RbCa2IO6 (Pnnm)
functional: HSE06
computed lowest direct bandgap: 4.69 eV
computed Eg^SOC: 4.70 eV
computed lowest direct bandgap including spin-orbit interaction: 4.70 eV

MgS (R3m)
functional: GW (G₀W₀@r2SCAN)
computed lowest direct bandgap: 5.57 eV
renormalisation factor Z at the valence-band maximum: 0.79
renormalisation factor Z at the conduction-band minimum: 0.83

As2O5 (C2/c)
functional: HSE06
computed lowest direct bandgap: 4.42 eV
calculated density: 4.45 g/cm³
signed distance to the hull of all other phases (positive above): 82 meV/atom
measured: As2O5 (phase not stated): density 4.32 g/cm³ (described as amorphous powder)

BaZr₄(AsO₄)₆ (R-3, no. 148)
functional: HSE06
computed lowest direct bandgap: 6.49 eV
computed Eg^SOC: 6.46 eV

KNaYF₅ (C2/c, no. 15)
functional: HSE06
computed lowest direct bandgap: 8.45 eV
computed Eg^SOC: 8.45 eV

Sm₂SCl₄ (C2/c, no. 15)
functional: r²SCAN
remark: 4f levels left out
computed lowest direct bandgap: 3.96 eV

Cd₂TeS (R3m, no. 160)
functional: HSE06
computed lowest direct bandgap: 0.88 eV
computed Eg^SOC: 0.59 eV
computed lowest direct bandgap including spin-orbit interaction: 0.59 eV

PmOI (P4/nmm, no. 129)
functional: HSE06
remark: 4f levels left out
computed lowest direct bandgap: 4.72 eV
computed Eg^SOC: 4.28 eV
computed lowest direct bandgap including spin-orbit interaction: 4.39 eV

silicon triboride (Imma, no. 74)
functional: r²SCAN
computed lowest direct bandgap: 1.58 eV
measured: band gap 2.0 eV (diffuse reflectance)

Ba₅Ir₂O₉ (P321, no. 150)
functional: r²SCAN
computed lowest direct bandgap: 0.50 eV
computed Eg^SOC: 0.57 eV

AmSbO₄ (P2₁/c, no. 14)
functional: HSE06
computed lowest direct bandgap: 2.34 eV

Gd5Ru2O12 (C2/m)
functional: HSE06
computed lowest direct bandgap: 2.11 eV

pyrite-type MgSe2 (Pa-3)
functional: r²SCAN
computed lowest direct bandgap: 2.18 eV

lithium zinc bromide (Pnma, no. 62)
functional: HSE06
computed lowest direct bandgap: 5.15 eV
computed Eg^SOC: 4.98 eV
computed lowest direct bandgap including spin-orbit interaction: 4.98 eV

magnesium niobate (Pbcn, no. 60)
functional: PBE0
computed lowest direct bandgap: 6.07 eV
calculated density: 5.00 g/cm³
measured: optical gap 4.2 eV (single crystal, 15 K, optical absorption edge), density 4.99 g/cm³ (magnocolumbite)

SrBi₄Si₃O₁₃ (P6₃, no. 173)
functional: HSE06
computed lowest direct bandgap: 5.06 eV
computed Eg^SOC: 4.22 eV
computed lowest direct bandgap including spin-orbit interaction: 4.31 eV

antimony pentafluoride (C2/c, no. 15)
functional: r2SCAN+rVV10
computed lowest direct bandgap: 4.92 eV
computed Eg^SOC: 4.79 eV

MnInF5 (Immm)
functional: HSE06
computed lowest direct bandgap: 4.07 eV

BaGeAs₂ (C2/c, no. 15)
functional: HSE06
computed lowest direct bandgap: 1.25 eV
computed Eg^SOC: 1.15 eV

KHF (C2/m, no. 12)
functional: HSE06
computed lowest direct bandgap: 8.24 eV
computed Eg^SOC: 8.05 eV

RbCd(NO₂)₃ (R3, no. 146)
functional: HSE06
computed lowest direct bandgap: 4.19 eV
computed Eg^SOC: 4.18 eV

BaSiP₂ (C2/c, no. 15)
functional: HSE06
computed lowest direct bandgap: 1.45 eV
computed Eg^SOC: 1.43 eV

Li2MnSnBr6 (R3)
functional: HSE06
computed lowest direct bandgap: 3.89 eV
computed Eg^SOC: 3.62 eV

MgAs₂Te₄ (R-3m, no. 166)
functional: HSE06
computed lowest direct bandgap: 1.12 eV